First-principles data

r²SCAN+rVV10 gives CsCuS4 (space group P-1) a volume of 26 A^3/atom. Experimentally, CsCuS4 (P212121) has a volume of 25.62 Å³/atom (diffraction).

SevenNet-0 (machine-learned potential) predicts that Ga2B2AsBi3 (space group C2) (remark: doubtful: it relaxed to a cell whose proportions differ from the given one's by over 8%) has a volume of 24 A^3/atom.

r2SCAN meta-GGA predicts that SrAgGa2Sn (space group Imm2) has a volume of 23 A^3/atom.

DFT (PBEsol) gives RbLiS (space group P4/nmm) a volume of 23 A^3/atom. Measurements on RbLiS (P4/nmm) find a volume of 23.67 Å³/atom (diffraction).

r2SCAN meta-GGA predicts that a random alloy of MoIr0.5Rh0.5 (space group Pmma) has a volume of 15 A^3/atom.

r²SCAN+rVV10 predicts that Ba3GaI2 (space group C2/m) has a volume of 44 A^3/atom.

HSE06+D3 predicts that C36H30S6 (space group P-1) has a volume of 11 A^3/atom.

DFT (PBEsol) predicts that MgZn2S2Te (space group Imm2) (-2.4% axial strain in the [100] direction) has a volume of 23 A^3/atom.

r²SCAN+rVV10 predicts that CeYO2I2 (space group P4mm) has a volume of 25 A^3/atom.

DFT (PBEsol) gives CaZrPb2O6 (space group F-43m) a volume of 14 A^3/atom.

HISS predicts that Y2IrPd3 (space group R-3m) (at a pressure of 8 GPa) has a volume of 17 A^3/atom.

EAM (force field) predicts that ordered W0.5Mo0.5Al5 (space group P312) has a volume of 17 A^3/atom.

SevenNet-0 (machine-learned potential) gives AgAu5In2 (space group I4/mmm) a volume of 19 A^3/atom.

r2SCAN meta-GGA gives La4ZrN5 (space group I4) a volume of 17 A^3/atom.

r2SCAN meta-GGA predicts that Mo3Zn2N (space group P4132) has a volume of 13 A^3/atom.

PET-OMat-S (machine-learned potential) predicts that LaRhSiP (space group P4/nmm) has a volume of 20 A^3/atom.